Simulation summary

At the optB88-vdW level, monoclinic F2K3N4Na in Cm, #8 shows a cell volume per atom of 16.7 Å³ per atom.

According to r²SCAN+rVV10, orthorhombic BaCuSe3Y in Cmcm, #63 has a normalized first moment of the occupied Se 4p projected density of states about the VBM of -2.73 eV.

According to r2SCAN, cubic MoRu2Zn in Fm-3m, #225 has a mean density of states in a window of roughly ±0.2 eV centred on E_F of 0.208 states/eV per atom, a Fermi-surface average of v_F of 4.704 10⁵ m/s, a polycrystalline shear modulus in the Voigt-Reuss-Hill approximation of 107.0 GPa, a VRH Young's modulus of 282.9 GPa, a C11 of 382.1 GPa and a C12 of 205.1 GPa.

According to r²SCAN+rVV10, C5H12MgN2O9 in P-1 has a mean Bader basin volume V_Bader of N of 13.1 Å3, a mean Bader basin volume V_Bader of H of 2.2 Å3, a mean Bader basin volume V_Bader of Mg of 4.6 Å3, a mean Bader basin volume V_Bader of C of 6.6 Å3 and a mean Bader basin volume V_Bader of O of 17.2 Å3.

At the r²SCAN+rVV10 shifted to the HSE06 gap level, trigonal As2Na2Se6Sn in P-3, #147 shows a calculated absorption onset energy minus bandgap of 0.66 eV, an energy at which direct absorption first reaches 10 per micrometre of 2.45 eV, a 589 nm absorption coefficient due to k-conserving transitions of 6.0 per μm and an ideal PCE at 0.5 μm absorber thickness (direct transitions only) of 16.0 %.

At the r2SCAN level, hexagonal AuBi2Mg6 in P-62m, #189 shows an average imaginary part of the interband relative permittivity (800–2500 nm) of 16.

According to r2SCAN, InGaAlSb3 in Cmc21 has a hole conductivity effective mass (directional harmonic mean) of 0.120 m0.

According to r2SCAN, Ba3Sc2HfO9 in P-3m1 has an elastic stiffness C11 of 229 GPa, an elastic stiffness C12 of 87.3 GPa, an elastic stiffness C13 of 99.1 GPa, an elastic stiffness C33 of 215 GPa, an elastic stiffness C44 of 80.0 GPa and an elastic stiffness C14 of -15.4 GPa.

According to r2SCAN, Sn2OF5 in C2/m has a first-order pressure coefficient of the electronic gap of -56.8 meV/GPa, a calculated bandgap volume deformation potential α_V of 3.11 eV, a calculated volume deformation potential of the minimum direct band gap of 2.87 eV and a bulk modulus of elasticity of 54.7 GPa.

According to HSE06+D3(BJ), orthorhombic CuO2SSi in Pmc2_1, #26 (under 1 GPa pressure) has a max. atomic spin moment m_s of 0.560 Bohr magnetons.

At the r²SCAN with hybrid band edges level, the GaAs/a-AlGaO3 interface (remark: a learned potential made the glass; this method failed its lab check) shows a conduction-edge offset (barrier for electrons) of 0.803 eV and a valence-edge offset (barrier for holes) of 3.793 eV.

According to r²SCAN+rVV10, the (010) facet of orthorhombic thallium lead iodide in Cmcm, #63 (half a plane of Tl termination above 2 I) has an outward relaxation of surface Tl atoms relative to the slab center of -0.59 Å.

According to r²SCAN+U, monoclinic FeO6SnW in C2/c, #15 has a mean Fe spin magnetic moment including the spin polarization it induces of 4 Bohr magnetons.

According to r2SCAN, rhombohedral Ca6O17P4Sr in R-3m, #166 has a hull distance of 0.0 meV/atom, a crystal binding energy relative to isolated atoms of 5.87 eV/atom and a density ρ of 3.36 g/cm^3.

According to r2SCAN, hexagonal BiC2Hf4Sn in P-6m2, #187 has a 5d orbital population per Hf atom (occupied states) of 3.0, a 5s orbital population per Sn atom (occupied states) of 1.4, a centre of gravity of the occupied Sn 5s states with respect to the Fermi energy of -7.79 eV, a 5p orbital population per Sn atom (occupied states) of 2.8, a centre of gravity of the occupied Sn 5p states with respect to the Fermi energy of -3.23 eV and a 2p orbital population per C atom (occupied states) of 3.3.

According to r2SCAN, trigonal F6LiRbRh in P312, #149 has a calculated minimum direct band gap of 0.49 eV.

According to r2SCAN, tetragonal AlCaSr2 in P4/mmm, #123 has an interband ε_2 at 3 eV of 5.0 and an interband ε_2 at 5 eV of 3.1.

According to MACE-MPA-0 (machine-learned potential), the (10-11) facet of hexagonal Cu2Hf in P6/mmm, #191 (film 6.7 angstroms in thickness) has a specific surface energy of 1.46 J/m².

At the r2SCAN level, rhombohedral Al6Ca3Cu2Ni in R-3m, #166 shows a real part of the dielectric function at 633 nm of -10 and an imaginary part of the dielectric function at 633 nm of 17.

Experimentally, NaNiO2 (monoclinic Jahn-Teller distorted layered structure, C2/m) has an ordered moment of 1 μB (powder, for Ni, neutron diffraction). At the optB86b-vdW level, monoclinic sodium nickelate in P2_1/c, #14 shows a mean density of states in a window of roughly ±0.4 eV centred on E_F of 0.318 states/eV per atom, a near-E_F spin polarization of 72.14 % and a max. atomic spin moment m_s of 0.709 Bohr magnetons.

At the r2SCAN level, La2Au3Sn6 in I4mm shows a heat of formation of -0.53 eV/atom.

At the a dielectric-dependent hybrid with spin–orbit coupling level, the Ba0.5Ca0.5ZrO3/PbZrO3 interface, coherently strained to (001)-oriented PbZrO3 (remark: this method failed a lab check: barrier for electrons) shows a CBM of the second layer relative to the first layer of -0.845 eV.

At the r2SCAN level, orthorhombic DyGe2Rh in Immm, #71 shows a principal component of the electric field gradient at the rhodium site of -6.75 ×10²¹ V/m² and a Rh-site field-gradient asymmetry parameter of 0.80.

According to r2SCAN, monoclinic Ga3MnY3 in C2/m, #12 has an Y 4d partial density of states at the Fermi level per eV per Y atom of 0.61, a Mn 3d partial density of states at the Fermi level per eV per Mn atom of 0.34, a Ga 4s partial density of states at the Fermi level per eV per Ga atom of 0.013 and a Ga 4p partial density of states at the Fermi level per eV per Ga atom of 0.31.

At the r2SCAN level, Mg5Sn4Bi in P4/mmm shows a mean Bader charge on magnesium atoms of 1.46 e, a mean Bader charge on tin atoms of -1.51 e and a mean Bader charge on bismuth atoms of -1.27 e.

At the rev-vdW-DF2 level, a freestanding sheet of monoclinic Br2CoCrS2 in P2_1/m, #11 (number of layers: 2) (remark: doubtful) shows an energy of cleavage of 0.34 J/m².

According to r²SCAN+U+rVV10 and HSE06, monoclinic C4H6NiO6 in P2_1/c, #14 has a highest polar LO phonon frequency of 3220 cm-1.

At the r2SCAN level, cubic CuGeRh2 in Fm-3m, #225 shows a cell volume per atom of 13.0 Å³ per atom.

According to r2SCAN, monoclinic Ir2ScTa in Pm, #6 has a plasma frequency of 4.60 eV, an rms band velocity at the Fermi level of 5.21 ×10⁵ m/s, a ρλ of 12.7 ×10⁻¹⁶ Ω m², a ħω_p,min of 3.92 eV, a largest intraband plasma frequency of 4.98 eV and a ρ_0λ along the best axis of 11.1 ×10⁻¹⁶ Ω m².

At the r²SCAN+rVV10 level, triclinic C20H17NO8S2 in P1, #1 shows an elastic stiffness C45 of 2.9 GPa, an elastic stiffness C46 of -1.7 GPa and an elastic stiffness C56 of 0.5 GPa.

When FeB (Pnma) is measured, the saturation moment per atom is 0.56 μB (FeB type, bulk magnetic measurements). According to LDA, β-iron monoboride in Pnma, #62 has a total magnetic moment per atom of 0.56 Bohr magnetons per atom.

According to r2SCAN, the 193Ir Mössbauer resonance in monoclinic IrO6Sr2Ti in C2/m, #12 has an Ir Mössbauer isomer shift with respect to iridium metal of -0.97 mm/s.